Simulation summary

Q: What does hybrid DFT (HSE06) give for CrP3O9 in P21/c?
A: The high-frequency relative permittivity is 2.38, the refractive index is 1.54, the optical anisotropy Δn is 0.026, the below-bandgap Fresnel reflectance is 0.046 and the optical polarizability is 14.4 Å³ per formula unit.

Task: estimate the DFT-LDA result for SrO₂ (strontium oxide) in P4₂/mnm, No. 136.
Answer: mean atomic volume 14.4 Å3/atom
When SrO2 (I4/mmm) is measured, the volume is 13.76 Å³/atom (diffraction).

Task: estimate the DFT (r2SCAN) result for PtSnO₄ (platinum tin oxide) in P2/m, No. 10.
Answer: volumetric mass density 9.10 g/cm3, energy above the convex hull of competing phases 27 meV atom⁻¹ and cohesion energy 4.60 eV per atom

Task: estimate the DFT (r2SCAN) result for Cs₂AgRhCl₆ (cesium silver rhodium chloride) in P3̄m1, No. 164.
Answer: lowest zone-center optical phonon frequency (negative if imaginary) 39.94 1/cm, mean electronic dielectric constant ε∞ 3.144 and mean long-wavelength refractive index 1.773

Q: What does r2SCAN+rVV10 give for In₃₁RhTe₁₆S₃₂ in P1, No. 1?
A: The volumetric mass density is 4.53 g/cm3, the energy above the convex hull of competing phases is 72 meV atom⁻¹ and the cohesion energy is 3.42 eV per atom.

Task: estimate the r2SCAN+rVV10 result for a CaTiO₃(010) (Pnma)/WO₃(001) (P4/nmm) stack.
Answer: shortest film–substrate distance 2.51 Å

Q: What does r2SCAN+U give for LuMn2O5 in Pbam?
A: The average Bader volume of Lu is 11.6 Å^3, the average Bader volume of Mn is 7.6 Å^3 and the average Bader volume of O is 11.7 Å^3.

Task: estimate the DFT (r2SCAN) result for Sc₂Zr₃Rh₂ intermetallic in C2/m, No. 12.
Answer: spectral width of the indefinite-permittivity range 0.00 eV and mean imaginary dielectric constant ε₂ due to interband transitions at wavelengths of 800 to 2500 nm 45

Q: What does DFT (r2SCAN) give for Ba2Pd4AuIn3 in P-4m2?
A: The optical absorption per unit volume of a small spherical particle in water between 400 and 700 nm is 29 μm²/μm³ and the optical absorption per unit volume of a small spherical particle in water between 700 and 1350 nm is 5.9 μm²/μm³.

Q: What does r2SCAN with HSE06 band edges give for oxygen on the arsenic site in ZrCuSiAs-type LaZnAsO in P4/nmm, No. 129?
A: The transition level ε(+/-) measured from the VBM is 0.78 eV and the transition level ε(+/-) measured down from the CBM is 0.53 eV.

Task: estimate the HISS result for a neutral tungsten vacancy defect (next to 4 Ta and 4 W) in Ta₄W₃ intermetallic in I4/mmm, No. 139 (periodic cell with 35 atoms).
Answer: electronic density of states near the Fermi level (within about 0.4 eV) 0.726 states/eV per atom

Task: estimate the DFT (r2SCAN) result for Hf₃Ti₄TaN₈ (hafnium titanium tantalum nitride) in R3̄m, No. 166.
Answer: bulk modulus K 285 GPa

Task: estimate the r2SCAN with HSE06 band edges result for aluminum replacing tin in Cu₂CdSnSe₂S₂ in C2, No. 5.
Answer: transition level ε(0/-) measured from the VBM 0.04 eV and transition level ε(0/-) measured down from the CBM 0.81 eV

Task: estimate the Stillinger-Weber (force field) result for CdZn₅S₄Te₂ in R3, No. 146.
Answer: mean atomic volume 23.7 Å3/atom

Task: estimate the r2SCAN+rVV10 result for C₁₃H₁₄Br₂ in P1̄, No. 2.
Answer: elastic constant C45 1.2 GPa, elastic constant C46 0.7 GPa and elastic constant C56 -1.2 GPa

Task: estimate the DFT (r2SCAN) result for YRhGe3 in I4mm.
Answer: electronic density of states near the Fermi level (within about 0.2 eV) 0.279 states/eV per atom

Q: What does r2SCAN+rVV10 give for the 2D heterostructure PdS₂/ZrS₂?
A: The binding energy Eb is 14.6 meV Å⁻², the vdW gap width is 3.22 Å and the interface dipole is -0.129 eV.

Q: What does DFT (r2SCAN) give for Mg13Ga2 in P-1?
A: The electric field gradient Vzz at Ga is 3.12 ×10²¹ V/m², the Ga quadrupolar asymmetry parameter ηQ is 0.62, the unsigned quadrupole coupling constant (QCC) of Ga is 12.9 MHz and the highest Ga NQR frequency is 6.84 MHz.

Q: What does HSE06 + SOC give for Hg0.4375Cd0.1875Mg0.375Se0.9375Te0.0625/In0.125Ga0.875Sb on GaSb(110) (remark: this method failed a lab check: barrier for electrons)?
A: The conduction band offset of In₀.₁₂₅Ga₀.₈₇₅Sb with respect to Hg₀.₄₃₇₅Cd₀.₁₈₇₅Mg₀.₃₇₅Se₀.₉₃₇₅Te₀.₀₆₂₅ is 0.669 eV.

Task: estimate the DFT (r2SCAN) result for Ba₂PdPuO₆ (barium palladium plutonium oxide) in Fm3̄m, No. 225.
Answer: mean atomic volume 14.8 Å3/atom

Task: estimate the DFT (PBEsol) result for Mn₃B₂ (manganese boride) in P4/mbm, No. 127.
Answer: spin-resolved plasma frequency (majority channel) 2.0 eV, majority-spin density of states at the Fermi level 0.65 per eV per atom, majority-spin electron–phonon coupling constant λ 0.78, spin-resolved λtr for the majority channel 0.78, minority-spin plasma energy 2.9 eV and minority-spin DOS at EF 0.24 per eV per atom

Task: estimate the DFT (r2SCAN) result for Sr₂Ca₂Mg intermetallic in I4/mmm, No. 139.
Answer: superconducting transition temperature for μ* = 0.10 0.00 K and superconducting transition temperature for μ* = 0.16 0.00 K

Task: estimate the r2SCAN+SOC result for BaAu2Sn2 in I4/mmm.
Answer: mean atomic volume 26.3 Å3/atom
In experiments on BaAu2Sn2 (P4/nmm), the volume is 25.76 Å³/atom (273 K, diffraction).

Q: What does DFT (r2SCAN) give for KHoS2 in R-3m (remark: not the ground state)?
A: The mean atomic volume is 25.6 Å3/atom.
Experiment gives KHoS2 (R-3m) a volume of 25.39 Å³/atom (303 K, diffraction).

Q: What does LDA (VWN) give for Hf₂TiN (hafnium titanium nitride) in P6₃/mmc, No. 194?
A: The calculated band gap Eg is 0.00 eV.

Task: estimate the r2SCAN+U result for NiRuSbO₆ in P3̄1c, No. 163 (temp. 600 K).
Answer: ω at 50% κph accumulation 69 1/cm and ω at 90% κph accumulation 210 1/cm

Q: What does hybrid DFT (HSE06) give for Ac₃Cu₂AlO₉ (actinium copper aluminum oxide) in P3̄m1, No. 164?
A: The largest absolute integrated magnetization in any Cu atomic sphere is 1.03 μB and the largest absolute integrated magnetization in any O atomic sphere is 0.11 μB.

Q: What does GW (G₀W₀@r2SCAN) give for ordered Ga₀.₂Al₀.₈As₀.₄Sb₀.₆ in R3m, No. 160?
A: The calculated maximum bandgap in the neighbourhood of the Fermi energy is 1.115 eV and the calculated energy gap between occupied and unoccupied states is 1.115 eV.

Q: What does r2SCAN+rVV10 with HSE06 band edges give for an Ag(110) (Fm3̄m) contact on MnTe(0001) (P6₃/mmc) (remark: this method failed a lab check: a barrier's change between two metals on one substrate)?
A: The electron barrier height is 0.95 eV and the hole barrier height is 0.12 eV.

Task: estimate the r2SCAN+rVV10 result for BaYAu₂Sb₂ (barium yttrium gold antimonide) in P3̄m1, No. 164.
Answer: partial DOS of Ba 5d states at EF per eV and Ba atom 0.71, partial DOS of Y 4d states at EF per eV and Y atom 1.18, partial DOS of Au 5d states at EF per eV and Au atom 0.050, partial DOS of Sb 5s states at EF per eV and Sb atom 0.009 and partial DOS of Sb 5p states at EF per eV and Sb atom 0.20

Task: estimate the DFT (r2SCAN) result for TaAuZn in P4/nmm.
Answer: plasma frequency ωp 6.45 eV, rms band velocity at the Fermi level 8.65 ×10⁵ m/s, product of electrical resistivity ρ and carrier mean free path λ 10.9 ×10⁻¹⁶ Ω m², ħω_p,min 4.98 eV, maximum Drude plasma frequency 7.06 eV and ρλ product along the best axis 8.86 ×10⁻¹⁶ Ω m²

Q: What does DFT (r2SCAN) give for Ba₂Au₄Sn₃Sb (barium gold tin antimonide) in P4̄m2, No. 115?
A: The partial DOS of Ba 5d states at EF per eV and Ba atom is 0.48, the partial DOS of Au 5d states at EF per eV and Au atom is 0.12, the partial DOS of Sn 5s states at EF per eV and Sn atom is 0.051, the partial DOS of Sn 5p states at EF per eV and Sn atom is 0.61, the partial DOS of Sb 5s states at EF per eV and Sb atom is 0.073 and the partial DOS of Sb 5p states at EF per eV and Sb atom is 0.46.